Computed values

monoclinic Cd₂Ge₂P₃As (C2) | HISS | average electron effective mass 0.11 m₀
triclinic SrSc₂(SeO₃)₄ (P-1), strontium-on-scandium antisite defect, Wyck. 1e, frac. coords [0.5, 0.5, 0] | HSE06 (remark: further charges may be stable) | charge-state transition level (0/1+) referenced to the VBM 0.60 eV | charge-state transition level (0/1+) under the CBM 5.03 eV | charge-state transition level (1-/0) referenced to the VBM 0.63 eV | charge-state transition level (1-/0) under the CBM 5.00 eV
orthorhombic SrCuTe₂ (Cmcm) | MACE-MPA-0 (machine-learned potential) | enthalpy of formation -0.79 eV/atom
cubic WO₂ (Fm-3m), under 15 GPa pressure | PET-MAD-S 1.6 (machine-learned potential) | mean atomic volume 9.2 Å³ per atom [lab value: WO2 (P21/c) at ambient pressure: volume 11.09 Å³/atom (diffraction)]
C36H26S4 (P-1) | HSE06 | theoretical band gap 1.33 eV
tetragonal Al₂BiSb (I-42d), conduction electrons | HSE06 + spin-orbit coupling | peak thermoelectric power factor per relaxation time at 300 K 20 ×10¹⁰ W/(m K² s) | peak thermoelectric power factor per relaxation time at 600 K 63 ×10¹⁰ W/(m K² s) | peak thermoelectric power factor per relaxation time at 900 K 110 ×10¹⁰ W/(m K² s)
Cr₃C₂ (001)/La₂Si₂O₇ (001) interface | r²SCAN+rVV10 | shortest interatomic distance across the interface 1.91 Å | interfacial dipole 1.37 eV
ThSi2-type YSi₂ (I4₁/amd), substitutional rhenium impurity at the silicon site, site fraction 1/20 | HSE06 | substitutional energy -0.21 eV
monoclinic KCrZrS₄ (Pm) | r2SCAN | enthalpy of formation -1.54 eV/atom
monoclinic Ca₂Zn₂Ge (C2/m) | r2SCAN | spectral reflectance R(λ) at 450 nm 47 % | spectral reflectance R(λ) at 550 nm 49 % | spectral reflectance R(λ) at 633 nm 48 % | spectral reflectance R(λ) at 650 nm 48 %
BeAl₂O₄ (100)/La₂Si₂O₇ (001) interface | r²SCAN+rVV10 | ideal work of separation 2.00 J m-2 | shortest interatomic distance across the interface 1.78 Å | interfacial dipole 0.513 eV
trigonal K₂PdC₂ (P-3m1), conduction electrons | r²SCAN + spin-orbit coupling | S at carrier concentration 1e+18 cm⁻³ and T = 300 K -495 μV/K | S at carrier concentration 1e+19 cm⁻³ and T = 300 K -300 μV/K | S at carrier concentration 1e+20 cm⁻³ and T = 300 K -126 μV/K | S at carrier concentration 1e+21 cm⁻³ and T = 300 K -34 μV/K